Simulation summary

Task: estimate the PET-OMAD-S (machine-learned potential) result for antiperovskite Sr$_{3}$NSb (remark: without LO-TO splitting).
Answer: ω$_{max}$(Γ) 245 cm⁻¹

Q: What does PBEsol give for hcp elemental cadmium (remark: without LO-TO splitting)?
A: The ω$_{max}$(Γ) is 118 cm⁻¹.

Q: What does PET-MAD-S 1.6 (machine-learned potential) give for Ga$_{2}$BP$_{3}$ (P3m1) (remark: without LO-TO splitting)?
A: The ω$_{max}$(Γ) is 720 cm⁻¹.

Task: estimate the PBEsol result for MoNb$_{2}$CN$_{2}$ (P$\bar{6}$m2) (remark: without LO-TO splitting).
Answer: ω$_{max}$(Γ) 694 cm⁻¹

Task: estimate the r2SCAN result for lithium zinc phosphide (F$\bar{4}$3m) (remark: without LO-TO splitting).
Answer: ω$_{max}$(Γ) 377 cm⁻¹
Experimentally, it has a highest zone-centre phonon of 363 cm⁻¹ (Raman scattering).

Q: What does PBEsol give for BaCu2Se2 (I4/mmm) (-1% biaxial strain in the (001) plane) (remark: without LO-TO splitting)?
A: The ω$_{max}$(Γ) is 186 cm⁻¹.

Q: What does r²SCAN+rVV10 give for zirconium titanium sulfide (ZrTiS$_{4}$) (P2/m) (remark: without LO-TO splitting)?
A: The ω$_{max}$(Γ) is 352 cm⁻¹.

Q: What does PET-OMAD-S (machine-learned potential) give for titanium tin telluride (TiSnTe$_{4}$) (Imma) (remark: without LO-TO splitting)?
A: The ω$_{max}$(Γ) is 241 cm⁻¹.

Task: estimate the PBEsol result for galena (lead monosulfide) (biaxial ε$_{∥}$ = +3.6%, (001) plane) (remark: without LO-TO splitting).
Answer: ω$_{max}$(Γ) 75 cm⁻¹
Experimentally, unstrained PbS (Fm-3m) has a highest zone-centre phonon of 65 cm⁻¹ (at 300 K).

Q: What does r²SCAN+rVV10 give for Ti$_{2}$O$_{7}$C$_{2}$ (P2/m) (remark: without LO-TO splitting)?
A: The ω$_{max}$(Γ) is 1599 cm⁻¹.

Task: estimate the r2SCAN result for ScNbO4 (I41/amd) (remark: without LO-TO splitting).
Answer: ω$_{max}$(Γ) 930 cm⁻¹

Q: What does PET-MAD-S 1.6 (machine-learned potential) give for merenskyite (palladium ditelluride) (biaxial ε$_{∥}$ = +2.4%, (0001) plane) (remark: without LO-TO splitting)?
A: The ω$_{max}$(Γ) is 170 cm⁻¹.

Q: What does PET-OMAD-S (machine-learned potential) give for half-Heusler MgCuBi (F-43m) (remark: without LO-TO splitting)?
A: The ω$_{max}$(Γ) is 193 cm⁻¹.

Task: estimate the PBEsol result for A15 SnV$_{3}$ (remark: without LO-TO splitting).
Answer: ω$_{max}$(Γ) 264 cm⁻¹

Task: estimate the RPBE result for B2 OsZr (remark: without LO-TO splitting).
Answer: ω$_{max}$(Γ) 174 cm⁻¹

Q: What does r²SCAN+rVV10 give for Na$_{3}$AlP$_{2}$O$_{8}$ (P$\bar{4}$c2) (remark: without LO-TO splitting)?
A: The ω$_{max}$(Γ) is 1178 cm⁻¹.

Task: estimate the MACE-MPA-0 (machine-learned potential) result for α-elemental tin (Fd$\bar{3}$m) ((001) in-plane biaxial strain of +3%, no out-of-plane cell relaxation) (remark: without LO-TO splitting).
Answer: ω$_{max}$(Γ) 157 cm⁻¹
Experiment gives Sn (alpha-Sn, diamond structure, Fd-3m) a highest zone-centre phonon of 197 cm⁻¹ (film, Raman spectroscopy).

Q: What does CHGNet 0.3.0 (machine-learned potential) give for rhombohedral germanium(II) telluride (biaxial ε$_{∥}$ = +1%, (11$\bar{2}$0) plane) (remark: without LO-TO splitting)?
A: The ω$_{max}$(Γ) is 56 cm⁻¹.
When unstrained GeTe (rhombohedral, R3m) is measured, the highest zone-centre phonon is 122 cm⁻¹ (A1 mode, Raman).

Task: estimate the SCAN result for aluminum yttrium oxide (AlYO$_{3}$) (P3m1) (remark: without LO-TO splitting).
Answer: ω$_{max}$(Γ) 769 cm⁻¹

Q: What does PET-OMAD-S (machine-learned potential) give for antifluorite dimagnesium stannide (remark: without LO-TO splitting)?
A: The ω$_{max}$(Γ) is 210 cm⁻¹.
In the lab, it shows a highest zone-centre phonon of 221 cm⁻¹ (antifluorite, ceramic, 300 K, Raman spectroscopy).

Task: estimate the PBEsol result for MoNbSiC (P$\bar{6}$m2) (remark: without LO-TO splitting).
Answer: ω$_{max}$(Γ) 616 cm⁻¹

Task: estimate the LDA result for Al$_{3}$P$_{2}$N (Imm2) (remark: without LO-TO splitting).
Answer: ω$_{max}$(Γ) 666 cm⁻¹

Task: estimate the PBEsol result for NaTl-type GaLi (remark: without LO-TO splitting).
Answer: ω$_{max}$(Γ) 366 cm⁻¹

Q: What does r²SCAN+rVV10 give for BaHSI (P63mc) (remark: without LO-TO splitting)?
A: The ω$_{max}$(Γ) is 2685 cm⁻¹.

Task: estimate the PBEsol result for full-Heusler AlRu$_{2}$Ti (remark: without LO-TO splitting).
Answer: ω$_{max}$(Γ) 333 cm⁻¹

Q: What does PET-OMAD-S (machine-learned potential) give for HgZn2S2Te (P3m1) (remark: without LO-TO splitting)?
A: The ω$_{max}$(Γ) is 315 cm⁻¹.

Task: estimate the r2SCAN result for Na$_{2}$CsBN$_{2}$ (I4/mmm) (remark: without LO-TO splitting).
Answer: ω$_{max}$(Γ) 1663 cm⁻¹

Q: What does SevenNet-0 (machine-learned potential) give for strontium hafnium oxide (Sr$_{4}$Hf$_{3}$O$_{10}$) (I4/mmm) (remark: without LO-TO splitting)?
A: The ω$_{max}$(Γ) is 763 cm⁻¹.

Q: What does MACE-MPA-0 (machine-learned potential) give for gamma-titanium monoaluminide (P4/mmm) (pressure: 20 GPa) (remark: without LO-TO splitting)?
A: The ω$_{max}$(Γ) is 368 cm⁻¹.

Task: estimate the PET-OMAD-S (machine-learned potential) result for YCaGeH (P$\bar{6}$m2) (remark: without LO-TO splitting).
Answer: ω$_{max}$(Γ) 1209 cm⁻¹

Q: What does WC give for B4 zinc monoxide (+2.25% strain along [0001], no Poisson relaxation) (remark: without LO-TO splitting)?
A: The ω$_{max}$(Γ) is 528 cm⁻¹.
Experimentally, ZnO (P63mc) has a highest zone-centre phonon of 552 cm⁻¹ (the silent B1 mode, at 10 K, by inelastic neutron scattering, on a single crystal).

Task: estimate the GFN1-xTB (tight binding) result for GeSi$_{4}$C$_{5}$ (P3m1) (remark: without LO-TO splitting).
Answer: ω$_{max}$(Γ) 766 cm⁻¹